| Compound | Symmetry | System | Theory | Result | observed |
|---|---|---|---|---|---|
| BaPbTi2O6 | Pmm2 | - | DFT (PBEsol) | lowest optical phonon at the zone centre (negative if imaginary) 59.45 cm⁻¹; mean linear thermal expansion coefficient at 300 K 4.808 10⁻⁶/K; mean Grüneisen parameter at 300 K 0.467; heat capacity at constant pressure at 300 K 203.8 J/(mol K); entropy at 298.15 K 232.7 J/(mol K) | - |
| CaSb2P | P4mm | - | r2SCAN+rVV10 | energy above hull 96 meV/atom; cohesive energy 3.39 eV/atom; states at Fermi level 0.34 per eV per atom; unenhanced Sommerfeld coefficient 3.16 mJ/(mol K²); density 4.68 g/cm³; formation energy with spin-orbit coupling -0.551 eV/atom | - |
| CsVWO6 | Cc | - | a learned potential, harmonic, on a structure that the potential relaxed and DFT didn't | ratio of the lowest phonon gap's upper edge to its lower (1 if there is no gap) by a learned potential 1.15; zero-point energy by a learned potential 69.7 meV per atom; vibrational entropy at 298 K by a learned potential 199.8 J/(mol K) | - |
| BaMg3Al2 | C2/m | - | DFT (r2SCAN) | energy above hull 35 meV/atom; cohesive energy 2.52 eV/atom; states at Fermi level 0.47 per eV per atom; unenhanced Sommerfeld coefficient 6.60 mJ/(mol K²); density 2.70 g/cm³ | - |
| CaLa2P | R-3m | - | r2SCAN+rVV10 | energy above hull 61 meV/atom; cohesive energy 4.41 eV/atom; states at Fermi level 0.39 per eV per atom; unenhanced Sommerfeld coefficient 3.72 mJ/(mol K²); density 3.99 g/cm³ | - |
| Ca2PdAu3Ga4 | P-4m2 | - | DFT (r2SCAN) | energy above hull 13 meV/atom; cohesive energy 3.64 eV/atom; states at Fermi level 0.40 per eV per atom; unenhanced Sommerfeld coefficient 9.4 mJ/(mol K²); density 8.86 g/cm³; formation energy with spin-orbit coupling -0.671 eV/atom | - |
| Y8Ge3SbTe4 | R-3m | - | r2SCAN+rVV10 | energy above hull 0.0 meV/atom; cohesive energy 5.20 eV/atom; states at Fermi level 0.16 per eV per atom; unenhanced Sommerfeld coefficient 6.1 mJ/(mol K²); density 5.80 g/cm³; formation energy with spin-orbit coupling -1.466 eV/atom | - |
| MgMoBr6 | R-3 | - | PBEsol+DMFT | electronic heat capacity coefficient γ 68.704 mJ/(mol K²) | - |
| Ni2Pt3Zn4 | C2/m | - | DFT (r2SCAN) | energy above hull 88 meV/atom; cohesive energy 3.98 eV/atom; states at Fermi level 0.42 per eV per atom; unenhanced Sommerfeld coefficient 8.82 mJ/(mol K²); density 13.32 g/cm³; formation energy with spin-orbit coupling -0.379 eV/atom | - |
| Co2NiPd | P21/m | cell parameters taken from Co2NiCu | PBEsol+DMFT | electronic heat capacity coefficient γ 60.72 mJ/(mol K²) | - |
| rock-salt SnSe | - | - | DFT (PBEsol) | mean linear thermal expansion coefficient at 300 K 20.22 10⁻⁶/K; mean Grüneisen parameter at 300 K 2.322; heat capacity at constant pressure at 300 K 51.06 J/(mol K); entropy at 298.15 K 93.80 J/(mol K) | SnSe (Pnma): standard entropy = 88.7 J/(mol K) (298 K); SnSe (α, Pnma): heat capacity = 51.9 J/(mol K) (298.15 K, assessed from calorimetry) |
| Ag3Sn with 4/18 of the Ag sublattice occupied by Zn | - | - | DFT (r2SCAN) | volume change on forming from the elements -4.12 %; heat of formation 0.0265 eV/atom; energy above competing phases 0.045 eV/atom | - |
| SrMoO3 | Imma | - | PBEsol+DMFT | electronic heat capacity coefficient γ 6.330 mJ/(mol K²) | Sommerfeld coefficient = 7.9 mJ/(mol K²) (roughly, from the heat capacity, on single crystals) |
| RuCo3Ag | R3m | at 4 GPa | PBEsol+DMFT | electronic heat capacity coefficient γ 54.00 mJ/(mol K²) | - |
| Hf3NbCN3 | Amm2 | (001) in-plane biaxial strain of -1.5% | PBEsol+DMFT | electronic heat capacity coefficient γ 5.936 mJ/(mol K²) | - |
| ZrTiGe2O8 | Immm | - | DFT (r2SCAN) | lowest optical phonon at the zone centre (negative if imaginary) 68.59 cm⁻¹; mean linear thermal expansion coefficient at 300 K 4.687 10⁻⁶/K; mean Grüneisen parameter at 300 K 1.129; heat capacity at constant pressure at 300 K 217.9 J/(mol K); entropy at 298.15 K 187.0 J/(mol K) | - |
| Nb3Zn2In | P4/mmm | - | PBEsol+DMFT | electronic heat capacity coefficient γ 7.926 mJ/(mol K²) | - |
| HgGeS | P3m1 | - | r2SCAN+rVV10 | isochoric heat capacity (50 K) 39.0 J/(mol K); isochoric heat capacity (100 K) 53.1 J/(mol K); isochoric heat capacity (200 K) 66.3 J/(mol K); isochoric heat capacity (298 K) 70.5 J/(mol K); isochoric heat capacity (600 K) 73.8 J/(mol K); isochoric heat capacity (1000 K) 74.4 J/(mol K) | - |
| BaCdPF | P4/nmm | - | DFT (r2SCAN) | vibrational entropy (50 K) 19.2 J/(mol K); vibrational entropy (100 K) 53.2 J/(mol K); vibrational entropy (200 K) 107.6 J/(mol K); vibrational entropy (298 K) 144.0 J/(mol K); vibrational entropy (600 K) 211.6 J/(mol K); vibrational entropy (1000 K) 262.0 J/(mol K) | - |
| Ag6TeS2 | C2/m | - | r2SCAN+rVV10 | energy above hull 125 meV/atom; cohesive energy 3.05 eV/atom; states at Fermi level 0.014 per eV per atom; unenhanced Sommerfeld coefficient 0.27 mJ/(mol K²); density 6.40 g/cm³; formation energy with spin-orbit coupling 0.030 eV/atom | - |
| SrNi2Si2N | I4/mmm | - | DFT (r2SCAN) | energy above hull 25 meV/atom; cohesive energy 5.03 eV/atom; states at Fermi level 0.32 per eV per atom; unenhanced Sommerfeld coefficient 4.56 mJ/(mol K²); density 5.27 g/cm³ | - |
| ZrNiAgAl | P-3m1 | - | PBEsol+DMFT | electronic heat capacity coefficient γ 6.300 mJ/(mol K²) | - |
| Ni2SnSb | Pmmn | - | DFT (r2SCAN) | energy above hull 0.0 meV/atom; cohesive energy 4.03 eV/atom; states at Fermi level 0.51 per eV per atom; unenhanced Sommerfeld coefficient 4.76 mJ/(mol K²); density 8.74 g/cm³; formation energy with spin-orbit coupling -0.250 eV/atom | - |
| Ca6Si2Sb | Immm | - | DFT (r2SCAN) | energy above hull 89 meV/atom; cohesive energy 3.34 eV/atom; states at Fermi level 0.34 per eV per atom; unenhanced Sommerfeld coefficient 7.20 mJ/(mol K²); density 2.63 g/cm³; formation energy with spin-orbit coupling -0.628 eV/atom | - |